First-principles data

We ran DFT (r2SCAN) on RhPt₃Cu (P2₁/m, monoclinic) and found that its average QTAIM atomic volume of Rh is 13.7 Å^3, its average QTAIM atomic volume of Pt is 16.1 Å^3 and its average QTAIM atomic volume of Cu is 10.1 Å^3.
We ran rev-vdW-DF2 on NaReCl₆ (R-3, rhombohedral) (remark: doubtful: it includes the strain energy of another functional's geometry) and found that its formation energy is -1.0 eV per atom.
When La₃Ni₂Ga₃ (P-62m, hexagonal) is calculated with DFT (r2SCAN), the interband ε_2 at 0.5 eV is 64, the interband ε_2 at 0.75 eV is 52, the interband ε_2 at 1 eV is 52, the interband ε_2 at 1.25 eV is 42, the interband ε_2 at 1.5 eV is 32 and the interband ε_2 at 2 eV is 17.
When Mn₃Ga₄ (C2/m, monoclinic) is calculated with DFT (r2SCAN), the bulk elastic modulus is 78 GPa.
When Ni5Ge3 (C2/c) is calculated with DFT (PBEsol), the Eliashberg coupling constant λ is 0.36, the relative contribution of the three lowest phonon branches to λ is 23 %, the T_c is 0.00 K, the superconducting Tc from anisotropic theory is 0.13 K, the electronic specific heat coefficient γ including electron-phonon enhancement is 16 mJ/(K² mol of formula units) and the DOS at E_F summed over both spin channels is 0.62 per eV per atom.
We ran WC on barium thioaluminate (BaAl₂S₄) (I422, tetragonal) and found that its theoretical bandgap energy is 3.8 eV. Measurements on BaAl2S4 (cubic, Pa-3) find a band gap of 4.1 eV.
When BaZrN₂ (P4/nmm, tetragonal) is calculated with DD-PBE0, the theoretical lowest direct bandgap is 2.064 eV. In the lab, it shows a smallest direct gap of 1.99 eV (298 K, diffuse reflectance).
We ran r2SCAN+rVV10 on Ibam V6Si5(011) on P31c Si3N4(10-10) and found that its closest atomic contact across the interface is 1.77 Å and its interface dipole potential step ΔV is -1.60 eV.